First-principles data

crystal, symmetry, system, functional, result, observed
Co9 Cu3 O16, "C222, orthorhombic", V(O)^{0} defect, r2SCAN meta-GGA, net magnetic moment of the vacancy supercell relative to the pristine supercell 0.01 Bohr magnetons, -
zinc antimonate (100)/SrSi6N8 (100) heterointerface, -, -, r2SCAN+rVV10 with HSE06 band edges, valence band offset of ZnSb2O6 with respect to SrSi6N8 -1.76 eV; conduction band offset of ZnSb2O6 with respect to SrSi6N8 -3.39 eV, -
Ba1 Mg1 S4 Si1, "P21/m, monoclinic", -, r2SCAN meta-GGA, Fröhlich α (electrons) 3.96; stabilisation energy of the electron polaron 110 meV; effective mass of the electron polaron 3.3 m₀; Fröhlich coupling constant α for holes 4.15; stabilisation energy of the hole polaron 119 meV; mean energy of the longitudinal polar phonons 26 meV, -
Mn1 O6 Sr2 Zr1, "Fm-3m, cubic", -, r2SCAN+U, saturation magnetisation μ_0M_s 0.00 T, -
At1 Cd2 K1 O6, "R3, rhombohedral", -, r2SCAN meta-GGA, non-SOC r2SCAN band gap 0.77 eV, -
β-tin selenide, "Cmcm, orthorhombic", -, HSE06 with spin–orbit coupling, "a-axis Seebeck coefficient α_a (undoped, T = 300 K) 774 μV/K; a-axis Seebeck coefficient α_a (undoped, T = 600 K) 471 μV/K; a-axis Seebeck coefficient α_a (undoped, T = 900 K) 341 μV/K; b-axis Seebeck coefficient α_b (undoped, T = 300 K) -714 μV/K; b-axis Seebeck coefficient α_b (undoped, T = 600 K) -471 μV/K; b-axis Seebeck coefficient α_b (undoped, T = 900 K) -388 μV/K", -
B2 N8 Sc3 Y3, "R3m, rhombohedral", -, HSE06 hybrid DFT, calculated minimum direct band gap 1.706 eV, -
In1 Sn3, "I4/mmm, tetragonal", -, HISS, calculated bandgap 0.00 eV, -
w-BN, P63mc, N on B's site, HSE06 hybrid DFT, E(2+/1+) - E_VBM 1.27 eV; E_CBM - E(2+/1+) 5.26 eV; E(1+/0) - E_VBM 2.53 eV; E_CBM - E(1+/0) 4.01 eV; E(0/1−) - E_VBM 4.68 eV; E_CBM - E(0/1−) 1.86 eV, -
bazirite (barium zirconium silicate), -, -, r2SCAN meta-GGA, static ε_r 8.9, "static permittivity = 7.68 (polycrystal, microwave resonance)"
Cu3GeO4, I-42m, -, r2SCAN+U, V_zz at the Ge nucleus 2.18 ×10²¹ V/m²; η of the EFG at Ge 0.00; unsigned quadrupole coupling constant (QCC) of Ge 10.4 MHz; highest pure quadrupole resonance frequency of germanium 1.73 MHz; V_zz at the O nucleus 6.69 ×10²¹ V/m²; η of the EFG at O 0.65, -
Cr5 Rb1 Se8, "C2/m, monoclinic", -, r2SCAN meta-GGA, ⟨ω_ph⟩ 168 1/cm; first-moment Debye temperature 323 K; largest gap in the vibrational density of states (VDOS) 15 1/cm; energy of zero-point lattice vibrations 31.3 meV/atom; c_V(298 K) 0.335 J g⁻¹ K⁻¹, -